Simulation summary

MgZn2-type KPb2 was studied in DFT (r2SCAN), where its shear modulus equals 12.4 GPa, its Young's modulus equals 32.1 GPa, its Poisson ratio equals 0.29, its density equals 7.12 g/cm³, its hydrostatic bulk modulus equals 25.6 GPa and its universal anisotropy index equals 0.12.

Experiment gives BaNb2O6 (orthorhombic) a density of 5.44 g/cm³ (298 K). Within DFT (r2SCAN), trigonal BaNb2O6 (barium metaniobate) (space group P-31m) is found to have a shear modulus of 35.5 GPa, a Young's modulus of 94.6 GPa, a Poisson ratio of 0.33, a density of 4.95 g/cm³, a hydrostatic bulk modulus of 80.3 GPa and a universal anisotropy index of 2.3.

orthorhombic ZnZr6N4 (space group Cmcm) was studied in DFT (r2SCAN), where its shear modulus equals 110 GPa, its Young's modulus equals 277 GPa, its Poisson ratio equals 0.26, its density equals 7.07 g/cm³, its hydrostatic bulk modulus equals 194 GPa and its universal anisotropy index equals 0.13.

Within DFT (r2SCAN), monoclinic Y5Os2O12 (space group C2/m) is found to have a shear modulus of 79 GPa and a Young's modulus of 207 GPa.

orthorhombic KAuO2 (potassium aurate) (space group Pmmm) was studied in DFT (r2SCAN), where its shear modulus equals 25 GPa and its Young's modulus equals 66 GPa.

monoclinic CdGa2Te2Se2 (space group C2) was studied in r²SCAN+rVV10, where its shear modulus equals 19.7 GPa, its Young's modulus equals 50.3 GPa, its Poisson ratio equals 0.28, its density equals 5.48 g/cm³, its hydrostatic bulk modulus equals 37.2 GPa and its universal anisotropy index equals 1.1.

When CuSCN (phase not stated) is measured, the density is 2843 kg/m³ (298 K). β-copper thiocyanate (space group P63mc) was studied in DFT (r2SCAN), where its shear modulus equals 16.4 GPa, its Young's modulus equals 44.7 GPa, its Poisson ratio equals 0.36, its density equals 2.98 g/cm³, its hydrostatic bulk modulus equals 45.0 GPa and its universal anisotropy index equals 4.5.

rhombohedral La4Ir2Ag (space group R-3m) was studied in r²SCAN+rVV10, where its shear modulus equals 15.2 GPa, its Young's modulus equals 39.8 GPa, its Poisson ratio equals 0.31, its density equals 8.09 g/cm³, its hydrostatic bulk modulus equals 30.6 GPa and its universal anisotropy index equals 1.8.

LiPt3Be2 (space group P4/mmm) was studied in DFT (r2SCAN), where its shear modulus equals 93 GPa and its Young's modulus equals 238 GPa.

Within r²SCAN+rVV10, cubic La4As3 (space group I-43d) is found to have a shear modulus of 33.9 GPa, a Young's modulus of 87.4 GPa, a Poisson ratio of 0.29, a density of 6.70 g/cm³, a hydrostatic bulk modulus of 68.4 GPa and a universal anisotropy index of 0.21.

Within DFT (r2SCAN), BaPdIn2Sn (space group I4mm) is found to have a shear modulus of 24.8 GPa, a Young's modulus of 65.1 GPa, a Poisson ratio of 0.31, a density of 7.25 g/cm³, a hydrostatic bulk modulus of 56.5 GPa and a universal anisotropy index of 0.25.

Within DFT (r2SCAN), rhombohedral Ag3VO4 (silver orthovanadate) (space group R-3) is found to have a shear modulus of 6 GPa and a Young's modulus of 18 GPa.

HfTaMo4 (space group Cmmm) was studied in DFT (r2SCAN), where its shear modulus equals 106 GPa, its Young's modulus equals 274 GPa, its Poisson ratio equals 0.29, its density equals 12.3 g/cm³, its hydrostatic bulk modulus equals 223 GPa and its universal anisotropy index equals 0.22.

tetragonal Ni3Cu4Zn (space group P4mm) was studied in DFT (r2SCAN), where its shear modulus equals 60 GPa and its Young's modulus equals 162 GPa.

Zr2TaPt (space group P4/mmm) was studied in DFT (r2SCAN), where its shear modulus equals 36.2 GPa, its Young's modulus equals 101 GPa, its Poisson ratio equals 0.39, its density equals 12 g/cm³, its hydrostatic bulk modulus equals 157 GPa and its universal anisotropy index equals 7.5.

Ca3Ag3Sb2P (space group P-62m) was studied in DFT (r2SCAN), where its shear modulus equals 35.0 GPa, its Young's modulus equals 87.5 GPa, its Poisson ratio equals 0.25, its density equals 5.67 g/cm³, its hydrostatic bulk modulus equals 58.7 GPa and its universal anisotropy index equals 0.00.

Within DFT (r2SCAN), orthorhombic Nd3TaO7 (space group Cmcm) is found to have a shear modulus of 86.3 GPa, a Young's modulus of 220 GPa, a Poisson ratio of 0.27, a density of 7.53 g/cm³, a hydrostatic bulk modulus of 161 GPa and a universal anisotropy index of 0.09.

Within DFT (r2SCAN), monoclinic YGeF7 (space group P21/c) is found to have a shear modulus of 42.5 GPa, a Young's modulus of 104 GPa, a Poisson ratio of 0.23, a density of 4.18 g/cm³, a hydrostatic bulk modulus of 62.6 GPa and a universal anisotropy index of 1.4.

Within DFT (r2SCAN), rhombohedral Sr2MgAl3 (space group R-3m) is found to have a shear modulus of 34.7 GPa, a Young's modulus of 82.4 GPa, a Poisson ratio of 0.19, a density of 3.09 g/cm³, a hydrostatic bulk modulus of 44.0 GPa and a universal anisotropy index of 0.05.

Within DFT (r2SCAN), tetragonal Y4Ru3Zn (space group P4/mmm) is found to have a shear modulus of 47.9 GPa, a Young's modulus of 125 GPa, a Poisson ratio of 0.30, a density of 7.45 g/cm³, a hydrostatic bulk modulus of 104 GPa and a universal anisotropy index of 0.10.

When Ga2S3 (Cc) is measured, the density is 3.77 g/cm³ (monoclinic, wurtzite superstructure) and the bulk modulus is 49 GPa (powder, high-pressure X-ray diffraction data of Lai et al.). monoclinic gallium sesquisulfide (space group Cc) was studied in DFT (r2SCAN), where its shear modulus equals 26.8 GPa, its Young's modulus equals 65.6 GPa, its Poisson ratio equals 0.22, its density equals 3.58 g/cm³, its hydrostatic bulk modulus equals 38.8 GPa and its universal anisotropy index equals 1.0.

tetragonal La2MgO2Se2 (space group P-4m2) was studied in DFT (r2SCAN), where its shear modulus equals 37.6 GPa, its Young's modulus equals 95.3 GPa, its Poisson ratio equals 0.27, its density equals 5.34 g/cm³, its hydrostatic bulk modulus equals 67.4 GPa and its universal anisotropy index equals 0.30.

orthorhombic La2Mg4IrAu (space group Amm2) was studied in DFT (r2SCAN), where its shear modulus equals 22.9 GPa, its Young's modulus equals 61.0 GPa, its Poisson ratio equals 0.33, its density equals 6.67 g/cm³, its hydrostatic bulk modulus equals 60.5 GPa and its universal anisotropy index equals 2.7.

tetragonal HfTa2Sb (space group P42/mmc) was studied in r²SCAN+rVV10, where its shear modulus equals 49 GPa and its Young's modulus equals 133 GPa.

Within DFT (r2SCAN), K4CaNp3O12 (space group Im-3m) is found to have a shear modulus of 56.8 GPa, a Young's modulus of 145 GPa, a Poisson ratio of 0.27, a density of 5.87 g/cm³, a hydrostatic bulk modulus of 106 GPa and a universal anisotropy index of 0.68.

As measured, TiNiSn (half-Heusler, F-43m) has a shear modulus of 67.5 GPa (isotropic polycrystal, printed as c44, RUS) and a Young's modulus of 171.6 GPa (polycrystal, RUS). TiNiSn (space group P63mc) was studied in DFT (r2SCAN), where its shear modulus equals 70 GPa and its Young's modulus equals 178 GPa.

Within DFT (r2SCAN), pyrochlore gadolinium ruthenate is found to have a shear modulus of 92 GPa and a Young's modulus of 240 GPa.

Within r²SCAN+U, tetragonal Ba2LaFe3O8 (space group P4/mmm) is found to have a shear modulus of 71.7 GPa, a Young's modulus of 184 GPa, a Poisson ratio of 0.28, a density of 6.21 g/cm³, a hydrostatic bulk modulus of 137 GPa and a universal anisotropy index of 0.63.

tetragonal CuScOSe (space group P4/nmm) was studied in DFT (r2SCAN), where its shear modulus equals 36.6 GPa, its Young's modulus equals 97.8 GPa, its Poisson ratio equals 0.34, its density equals 5.73 g/cm³, its hydrostatic bulk modulus equals 99.2 GPa and its universal anisotropy index equals 2.2.

Within DFT (r2SCAN), tetragonal Ti4NiZn3 (space group P4/mmm) is found to have a shear modulus of 48.9 GPa, a Young's modulus of 130 GPa, a Poisson ratio of 0.33, a density of 6.20 g/cm³, a hydrostatic bulk modulus of 124 GPa and a universal anisotropy index of 5.5.

monoclinic TmTi31C32 (space group C2/m) was studied in DFT (r2SCAN), where its shear modulus equals 182 GPa and its Young's modulus equals 443 GPa.

hexagonal TiAuGa (space group P63/mmc) was studied in DFT (r2SCAN), where its shear modulus equals 55.3 GPa, its Young's modulus equals 146 GPa, its Poisson ratio equals 0.32, its density equals 10.6 g/cm³, its hydrostatic bulk modulus equals 130 GPa and its universal anisotropy index equals 0.15.